Calculated properties

triclinic C7H10NO5P (P-1, No. 2), at 2 gigapascals / optB86b-vdW / computed min. direct gap 3.421 eV
cubic boron arsenide (F-43m, No. 216), -1% biaxial strain parallel to (110) / DD-r²SCANH / computed min. direct gap 3.888 eV [experimental value: unstrained BAs (zinc blende, F-43m): smallest direct gap = 4.12 eV (300 K, spectroscopic ellipsometry)]